First-principles data

HISS gives Mg2Sn2P3As (C2) (+0.75% biaxial strain in the (001) plane) a calculated smallest direct gap of 2.348 eV, a strain energy E<sub>s</sub> of 0.959 meV per atom and a mean in-plane normal stress in the tension-positive convention of 0.809 GPa.
LDA gives Al<sub>3</sub>GaN<sub>4</sub> (P-4m2) a calculated smallest direct gap of 3.297 eV. As measured, Al0.75Ga0.25N (alloy, wurtzite, P63mc) has a band gap of 5.25 eV (film, 300 K, deep-UV photoluminescence).
LAK predicts that AlGaB<sub>2</sub>N<sub>4</sub> (R3m) has a calculated smallest direct gap of 4.431 eV.
GGA-PBEsol predicts that YClAt<sub>2</sub> (R3m) has a calculated smallest direct gap of 1.833 eV.